First-principles data

r²SCAN+rVV10 run on film of TiC(100) (Fm-3m) on LaPb3(100) (Pm-3m) finished: W_sep = 1.61 J/m2, smallest cross-interface atomic separation = 2.55 Å, work function of TiC minus that of LaPb3 = 1.38 eV
TASK run on Nb4SSe6Te (space group Cm) finished: density of states within about 0.4 eV of the Fermi energy = 0.577 states/eV per atom
HSE06 + spin-orbit coupling run on Nb2Rh2GaSb (space group I-42d), n-type carriers finished: thermoelectric power (TEP) at 600 K with doping of 1e+18 per cubic centimetre = -537 μV/K, thermoelectric power (TEP) at 600 K with doping of 1e+19 per cubic centimetre = -342 μV/K, thermoelectric power (TEP) at 600 K with doping of 1e+20 per cubic centimetre = -163 μV/K, thermoelectric power (TEP) at 600 K with doping of 1e+21 per cubic centimetre = -43 μV/K
r²SCAN run on amorphous La51Si41Ti8 oxynitride with 27% N (remark: a learned potential made the glass) finished: formation energy = -2.835 eV per atom
a hydrogen-like model (on r²SCAN's band mass) run on CuGaOS (space group P2_1/c), chlorine interstitial defect (Cl_i) (remark: a hydrogen-like estimate) finished: acceptor transition level relative to the valence band maximum = 0.13 eV, depth ΔE of the deepest defect level from the closer of Ec and Ev = 0.13 eV
r²SCAN run on YPtSi (space group P-6m2) finished: reflectance at 450 nm = 45 %, reflectance at 550 nm = 59 %, reflectance at 633 nm = 62 %, reflectance at 650 nm = 61 %
r²SCAN run on La2Zn5Al3 (space group P-4m2) (remark: metallic, and in good metals electrons carry most of the heat) finished: Pugh's ratio B/G = 1.73, longitudinal sound velocity = 4.85 km/s, shear wave velocity = 2.77 km/s, average acoustic velocity = 3.08 km/s, Debye temp. = 338 K, lower limit of lattice thermal conductivity = 0.79 W/(m K)
r²SCAN+U run on rubidium hexafluoronickelate(IV) (space group Fm-3m) finished: volume per atom = 16.5 Å3/atom; vs experimental value: volume = 16.83 Å³/atom (diffraction)
r²SCAN run on Ti2Ni-type Mg2Pd finished: phonon cutoff energy = 39 meV
r²SCAN run on TlVO3 (space group Pbcm) finished: volume per atom = 16.7 Å3/atom
HSE run on K3CeCl6 (space group R-3) finished: computed electronic band gap = 4.83 eV
r²SCAN run on Fe2IrB (space group Cmcm) finished: Fe 3d PDOS per atom integrated over occupied states = 6.7, occupied Fe 3d band center relative to the Fermi level = -3.08 eV, Ir 5d PDOS per atom integrated over occupied states = 7.9, occupied Ir 5d band center relative to the Fermi level = -3.85 eV, B 2p PDOS per atom integrated over occupied states = 2.8, occupied B 2p band center relative to the Fermi level = -5.18 eV
GGA-PBEsol run on Pb2Hf2ZrO8 (space group C2/m), under 10 GPa (remark: doubtful) finished: effective mass of electrons = 1.06 m_0
r²SCAN run on Sm2Ru3Si5 (space group P4/mnc) finished: orbital-resolved DOS at EF for Sm 5d (eV⁻¹ per Sm atom) = 0.29, orbital-resolved DOS at EF for Ru 4d (eV⁻¹ per Ru atom) = 0.37, orbital-resolved DOS at EF for Si 3p (eV⁻¹ per Si atom) = 0.15
r²SCAN run on V2WO6 (space group P42/mnm), (110) surface, slab: large finished: NH3 adsorption energy (r2SCAN) = -1.28 eV
DD-RSH-CAM run on corundum-type indium sulfide, indium interstitial (In_i) (remark: further charges may be stable) finished: ε(+3/+2) − Ev = 1.53 eV, Ec − ε(+3/+2) = 0.04 eV, ε(+2/+1) − Ev = 1.55 eV, Ec − ε(+2/+1) = 0.02 eV, ε(+1/0) − Ev = 1.57 eV, Ec − ε(+1/0) = 0.00 eV